Table 4. Ionization energy of some elements
Element	IE (kJ/mol)
Lr	479
uranium (U)	598
neodymium (Nd)	533
arsenic (As)	944